First-principles data

r2SCAN run on Ba2NiCu3Si2 in P3m1 finished: interband imaginary permittivity ε″ at 3 eV = 6.8, interband imaginary permittivity ε″ at 5 eV = 5.0
PET-OMAD-S (machine-learned potential) run on Ca₃Cu₂Zn₂P₄ in P-3m1 finished: cell volume per atom = 18 Å^3/atom [experimental value: volume 18.71 Å³/atom (diffraction)]
HSE06 run on YAgAl₄Ge₂ (10-10) surface in R-3m, 3.6 Å slab finished: calculated band gap = 0.0 eV
r2SCAN+U run on Ra₂UTiO₆ in I4/mmm finished: formation energy relative to the convex hull = 0.0 meV per atom, calculated density = 8.93 g/cm³
r2SCAN run on Ca3Al3SbSi2O14 in P321 finished: square of the largest thickness-shear coupling factor k = 3.8 %, maximum effective transverse piezoelectric coefficient e31,f = 0.81 C m⁻², maximum harvesting FOM (e31,f)²/(ε_0ε_r) = 5.5 GPa
AMSET without the carriers' screening of phonons (r2SCAN's bands fitted to HSE06's, with spin-orbit coupling) run on Zn₂GeS₄ in I-42m finished: μe (AMSET, 300 K) = 137 cm² V⁻¹ s⁻¹, peak n-type thermoelectric power factor S²σ at 300 K from AMSET = 2.2 μW/(cm K²), Seebeck coefficient calculated with AMSET at 300 K and an electron concentration of 10¹⁹ cm⁻³ = -144 uV/K, zT_max (n-type, 300 K, assumed κ_lat) = 0.06, second-best-axis μn at 300 K computed with AMSET = 142 cm² V⁻¹ s⁻¹, inverse electron lifetime due to polar phonons in the impurity-free crystal at 300 K = 41.5 per ps
r2SCAN run on AlRuIrO6 in P-31c finished: abs(m_spin) on Ru (SOC) = 1.12 μB, net spin magnetisation including spin-orbit coupling = 2.14 μB per formula unit
r2SCAN+rVV10 run on C₁₃H₆Br₂ClN₂O₃Re in P-1 finished: formation energy relative to the convex hull = 259 meV per atom, cohesive energy of the solid = 5.40 eV per atom, calculated density = 2.65 g/cm³, formation enthalpy with spin-orbit coupling = -0.231 eV per atom
r2SCAN with HSE06 band edges run on scheelite-type strontium molybdate in I4₁/a, V_Mo, Δμ at the growth limit of lowest defect ΔHf finished: ΔHf (EF = E_VBM + Eg/2) = 4.98 eV
perturbation theory (r2SCAN) run on InSbSe in Pnma, temperature: 600, bands: hse06, carriers: electrons, doping: 19 finished: AMSET input high-frequency relative permittivity = 10.1
r2SCAN+rVV10 with HSE06 band edges run on DyAl3Cl12 in P3112, interstitial Cl finished: number of unpaired electrons in the +1 charge state = 0.00, number of unpaired electrons in the 0 charge state = 1, number of unpaired electrons in the -1 charge state = 0.00
r2SCAN with HSE06 band edges run on Tb on InAlAs2(001) (remark: this method failed a lab check: a barrier's change between two contacts on one III–V crystal; this method failed a lab check: a barrier's change between two nitrides or other such compounds on Si or Ge; 4f levels left out) finished: Schottky barrier height for electrons = 0.05 eV, Schottky barrier height for holes = 1.31 eV
r2SCAN run on Nb₉Te₈ in P1 finished: elastic constant C11 = 74.9 GPa, elastic constant C13 = 33.7 GPa, elastic constant C22 = 132 GPa, elastic constant C33 = 112 GPa
r2SCAN run on Ho₆Co₂Al in Immm finished: mean Bader effective charge QB of Ho = 0.95 e, mean Bader effective charge QB of Co = -1.87 e, mean Bader effective charge QB of Al = -1.94 e
r2SCAN run on La₃Sc₄Ga₄ in Immm finished: ħω_p = 1.75 eV, root-mean-square Fermi velocity = 2.21 ×10⁵ m/s, ρ0 × λ = 37.6 ×10⁻¹⁶ Ω m², ωp,min = 1.40 eV, ħω_p (max) = 2.11 eV, product of bulk resistivity and mean free path (ρ0λ) along the optimal axis = 26.6 ×10⁻¹⁶ Ω m²
r2SCAN run on Y₃IrAg₂ in Cmmm finished: cell volume per atom = 22 Å^3/atom